Simulation summary

HfTi2PtSe8 (hafnium titanium platinum selenide) (P2/m) (+1.2% shear, axes [100] and [010]) was studied in r²SCAN+rVV10 (remark: doubtful: the gap is so narrow that the bands may be crossed or inverted), where its calculated energy band gap equals 0.0 eV.

Lu2Si2O7 (C2/m) ((100) in-plane biaxial strain of +1.5%) was studied in HSE, where its calculated energy band gap equals 6.5 eV. Measurements on unstrained Lu2Si2O7 (C2/m) find an optical gap of 7.15 eV (10 K, exciton peak in synchrotron VUV luminescence excitation).